{"compound": "MgBeSe2", "space_group": "#122", "method": "HSE06", "theoretical energy gap [eV]": 3.6}
{"compound": "ReMnB4", "space_group": "#187", "method": "r2SCAN", "ΔE_f [eV/atom]": -0.3}
{"compound": "Ba2TiSnO6", "space_group": "#25", "system": "12 GPa", "method": "PET-MAD-S 1.6+D3(BJ) (machine-learned potential)", "cell volume per atom [Å^3/atom]": 13}
{"compound": "CrSeBr", "space_group": "#59", "method": "r²SCAN+rVV10", "theoretical density [g/cm3]": 4.94, "energy above the lowest-energy combination of other phases [meV atom⁻¹]": 0, "E_coh [eV/atom]": 3.59}
{"compound": "Ba2LaNbO6", "space_group": "P21/c", "method": "HSE06", "cell volume per atom [Å^3/atom]": 16, "lab value": "Ba2LaNbO6 (C2/m): volume 15.61 Å³/atom (300 K, diffraction)"}
{"compound": "BiO2", "space_group": "#15", "method": "r2SCAN", "theoretical density [g/cm3]": 9.34, "energy above the lowest-energy combination of other phases [meV atom⁻¹]": -1, "E_coh [eV/atom]": 3.75}
{"compound": "ordered In0.4Ga0.6P0.6As0.4", "space_group": "#8", "system": "-0.75% equibiaxial strain in (100)", "method": "PET-OMAD-S+D3(BJ) (machine-learned potential)", "cell volume per atom [Å^3/atom]": 22}
{"compound": "LiP", "space_group": "#14", "method": "r2SCAN", "net magnetization [μB/atom]": 0.0}
{"compound": "V2CN", "space_group": "#156", "system": "in the unit cell of Nb2CN", "method": "optB88-vdW", "net magnetization [μB/atom]": 0.7}
{"compound": "NCl3", "space_group": "#36", "method": "r²SCAN+D4", "ΔE_f [eV/atom]": 0.4}
{"compound": "ZrRe", "space_group": "#166", "system": "spin-paired calculation", "method": "r2SCAN", "ΔE_f [eV/atom]": -0.3}
{"compound": "CdNiTiTe4", "space_group": "#160", "method": "LDA", "ΔE_f [eV/atom]": -0.2}
{"compound": "Na2PtH4", "space_group": "#139", "method": "r2SCAN", "theoretical density [g/cm3]": 4.53, "energy above the lowest-energy combination of other phases [meV atom⁻¹]": -31, "E_coh [eV/atom]": 2.90}
{"compound": "VV⁰ in 3C-SiC with back Sn+Sn", "method": "PBE spin-spin tensor", "fine-structure parameter D [MHz]": 1416}
{"compound": "InC2N3", "space_group": "P-1", "method": "optB86b-vdW", "energy above the lowest-energy combination of other phases [meV atom⁻¹]": 318}
{"compound": "Hg3Ga2S2Br4", "space_group": "#2", "method": "r²SCAN+rVV10", "cell volume per atom [Å^3/atom]": 28}
{"compound": "Ca2Ir9B6", "space_group": "#191", "method": "r2SCAN", "theoretical density [g/cm3]": 13.26, "E_coh [eV/atom]": 6.72, "Fermi-level density of states [per eV per atom]": 0.27}
{"compound": "CaF2", "space_group": "Fm-3m", "method": "GW (G0W0@PBE)", "theoretical energy gap [eV]": 10.6, "lab value": "band gap 12.5 eV"}
{"compound": "GdPtSi", "space_group": "#187", "method": "r2SCAN", "ΔE_f [eV/atom]": -1.2}
{"compound": "TaCdPbBi", "space_group": "#129", "method": "r2SCAN", "ΔE_f [eV/atom]": 0.2}
{"compound": "TlGa2S2", "space_group": "#187", "method": "r²SCAN+rVV10, from the optical spectrum", "free-carrier plasma frequency ω_p [eV]": 3.61}
{"compound": "ScPd3", "space_group": "#221", "system": "in the unit cell of TiPd3", "method": "LDA", "lowest Γ-point phonon frequency excluding acoustic modes (imaginary reported as negative) [cm⁻¹]": 162.1}
{"compound": "GaVMoO7", "space_group": "Pm", "method": "PBE", "theoretical density [g/cm3]": 1.76, "energy above the lowest-energy combination of other phases [meV atom⁻¹]": 36, "E_coh [eV/atom]": 5.65}
{"compound": "SrMn2AsF3", "space_group": "#119", "method": "r2SCAN", "remark": "the magnetic order is undecided", "largest atom-resolved magnetic moment [μB]": 4.00, "μ_0M [T]": 0.50, "min(E_non-FM) − E_FM [meV per magnetic atom]": -343}
{"compound": "Ba2PdUO6", "space_group": "#87", "method": "r²SCAN+rVV10", "cell volume per atom [Å^3/atom]": 16}
{"compound": "CuAuIn2Te4", "space_group": "#111", "method": "r²SCAN+rVV10", "theoretical density [g/cm3]": 6.58, "E_coh [eV/atom]": 3.21}
{"compound": "Hf4TiSnS12", "space_group": "#2", "system": "sheet, layer number N = 1", "method": "HSE06", "theoretical min. direct gap [eV]": 1.422}
{"compound": "Ag2CuF6", "space_group": "#14", "method": "r2SCAN", "theoretical density [g/cm3]": 5.49, "E_coh [eV/atom]": 3.14}
{"compound": "ScTiN2", "space_group": "P4/mmm", "method": "LDA", "DOS within ~0.4 eV of E_F [states/eV per atom]": 0.268, "ΔE_mix vs. Fm-3m TiN and Fm-3m ScN [meV atom⁻¹]": 18.27}
{"compound": "tetragonal RbCrF3 perovskite", "method": "HSE06", "HSE06 band gap reduction on ferromagnetic spin alignment [eV]": 0.72, "HSE06 energy gap of the FM spin configuration [eV]": 3.23}
{"compound": "CdBrCl", "space_group": "P3m1", "method": "HSE06", "theoretical E_g^dir [eV]": 4.20}
{"compound": "TiSiC2", "space_group": "#156", "method": "PET-OMAD-S (machine-learned potential)", "G_VRH [GPa]": 79.00, "polycrystalline Young's modulus (Hill) [GPa]": 206.7, "second-order elastic constant C11 [GPa]": 323.1, "second-order elastic constant C12 [GPa]": 109.5, "second-order elastic constant C13 [GPa]": 131.7, "second-order elastic constant C33 [GPa]": 235.8}